{"compound": "hexagonal delafossite ScCuO2", "system": "under uniaxial strain of -1% in the [0001] direction", "method": "DD-r2SCANH", "calculated smallest direct gap [eV]": 4.153, "lab value": "unstrained ScCuO2 (3-layer polytype, R-3m): optical gap 3.88 eV (powder, UV-vis absorption spectra)"}
{"compound": "CuGeNO", "space_group": "Pmmn", "method": "r2SCANh+SOC", "calculated smallest direct gap [eV]": 1.085}
{"compound": "Ba4Ag2AsP", "space_group": "P2/m", "method": "HISS", "calculated smallest direct gap [eV]": 1.384}
{"compound": "In2AlP2As", "space_group": "P3m1", "system": "biaxially strained by +1.6% in the (0001) plane, cell otherwise fixed", "method": "HSE06 hybrid DFT", "calculated smallest direct gap [eV]": 1.272, "hole mass (harmonic mean over directions) [m_e]": 0.215, "energy relative to the unstrained cell [meV/atom]": 6.358, "mean in-plane stress, positive in tension [GPa]": 2.548}
{"compound": "NaGaAsH", "space_group": "P3m1", "method": "GGA-PBEsol", "calculated smallest direct gap [eV]": 1.256}
{"compound": "In6N5As", "space_group": "P31m", "method": "HSE06 hybrid DFT", "calculated smallest direct gap [eV]": 0.431}
{"compound": "In2SnF4 (indium tin fluoride)", "space_group": "I4/mmm", "system": "cell parameters taken from In2PbF4", "method": "r2SCAN+rVV10", "calculated smallest direct gap [eV]": 2.214}
{"compound": "Cd3Zn2Se5", "space_group": "I-4m2", "method": "DD-r2SCANH", "calculated smallest direct gap [eV]": 1.955, "lab value": "Cd0.6Zn0.4Se (alloy, hexagonal wurtzite, P63mc): band gap 2.2 eV (film, 300 K, optical transmission)"}
{"compound": "RbSrCl2Br (100)", "space_group": "P4/mbm", "system": "11.4 Å slab", "method": "GW (G0W0@r2SCAN)", "calculated smallest direct gap [eV]": 7.631}
{"compound": "zinc-blende MgSe", "space_group": "F-43m", "system": "+0.75% isotropic strain within the (111) plane", "method": "DD-r2SCANH", "calculated smallest direct gap [eV]": 4.369, "lab value": "unstrained MgSe (zinc blende, F-43m): band gap 4.05 eV (300 K)"}
{"compound": "rock-salt YN", "space_group": "Fm-3m", "system": "+1.6% isotropic strain within the (110) plane", "method": "QSGW", "calculated smallest direct gap [eV]": 1.854, "lab value": "unstrained YN (Fm-3m): smallest direct gap 1.45 eV (powder, optical absorption edge)"}
{"compound": "Na7Ag5Sb4O16", "space_group": "P2", "method": "GGA-PBEsol", "calculated smallest direct gap [eV]": 1.084}
{"compound": "In2ScAl2N5 (indium scandium aluminum nitride)", "space_group": "R3m", "method": "AM05", "calculated smallest direct gap [eV]": 1.167}
{"compound": "Sb4O2S2TeSe", "space_group": "Cm", "system": "-1% uniaxial strain along [010]", "method": "DD-RSH-CAM", "calculated smallest direct gap [eV]": 1.223}
{"compound": "Li2ScAlO4 (lithium scandium aluminum oxide)", "space_group": "R-3m", "method": "HSE06 hybrid DFT", "calculated smallest direct gap [eV]": 4.897}
{"compound": "Ag3Cd2AsO6", "space_group": "C2/m", "system": "strained +1.2% in shear between [010] and [100]", "method": "HSE06 hybrid DFT", "calculated smallest direct gap [eV]": 1.428, "energy relative to the unstrained cell [meV/atom]": 0.274, "shear stress [GPa]": 0.518}
{"compound": "BiSeO", "space_group": "I4/mmm", "system": "pressure: 4 GPa", "method": "N12-SX", "calculated smallest direct gap [eV]": 1.442}
{"compound": "ordered CaS0.25Se0.75", "space_group": "Cmmm", "system": "biaxially strained by -3.6% in the (001) plane, cell otherwise fixed", "method": "AM05", "calculated smallest direct gap [eV]": 1.750}
{"compound": "AlPS4", "space_group": "I222", "method": "RS-DDH", "calculated smallest direct gap [eV]": 4.445}
{"compound": "MgIn2SnAs4", "space_group": "I-42m", "system": "+1.5% biaxial strain in the (001) plane", "method": "evGW0@r2SCAN", "calculated smallest direct gap [eV]": 0.762}
{"compound": "ordered Al0.5Sc0.5N", "space_group": "C2/m", "system": "-1.5% isotropic strain within the (100) plane", "method": "HSE06 hybrid DFT", "calculated smallest direct gap [eV]": 2.329}
{"compound": "B2AsSb", "space_group": "R3m", "system": "+2.4% isotropic strain within the (0001) plane", "method": "HSE06 hybrid DFT", "calculated smallest direct gap [eV]": 1.663}
{"compound": "Ge2H12B2N2", "space_group": "P2_1/c", "system": "pressure: 3 GPa", "method": "HSE06 hybrid DFT", "calculated smallest direct gap [eV]": 4.626}
{"compound": "CIN", "space_group": "Pmmn", "method": "DD-r2SCANH", "calculated smallest direct gap [eV]": 7.147}
{"compound": "CdPbSSe", "space_group": "P3m1", "method": "r2SCAN meta-GGA", "calculated smallest direct gap [eV]": 1.485}
{"compound": "La4N2O3", "space_group": "C2/m", "method": "r2SCAN meta-GGA", "calculated smallest direct gap [eV]": 2.066}
{"compound": "CdN6 (cadmium nitride)", "space_group": "C2", "system": "under uniaxial strain of -1.2% in the [100] direction", "method": "DD-r2SCANH", "calculated smallest direct gap [eV]": 4.942}
{"compound": "Sn2HfSe5S", "space_group": "Cm", "system": "on the lattice of Sn2PtSe5S", "method": "HSEsol", "calculated smallest direct gap [eV]": 1.245}
{"compound": "NaSe", "space_group": "Cmce", "method": "DFT-LDA", "calculated smallest direct gap [eV]": 0.915}
{"compound": "CsK2Rb2F5 (cesium potassium rubidium fluoride)", "space_group": "C2/m", "method": "HSE06 hybrid DFT", "calculated smallest direct gap [eV]": 7.787}
{"compound": "15R-ZnS", "system": "+1.5% isotropic strain within the (0001) plane", "method": "r2SCAN meta-GGA", "calculated smallest direct gap [eV]": 2.605, "lab value": "unstrained ZnS (β, F-43m): band gap 3.6 eV (0 K)"}
{"compound": "InAl4PSb4", "space_group": "R3m", "system": "on the lattice of GaAl4PSb4", "method": "MS-PBEl", "remark": "doubtful: the gap is so narrow that the bands may be crossed or inverted", "calculated smallest direct gap [eV]": 0.112}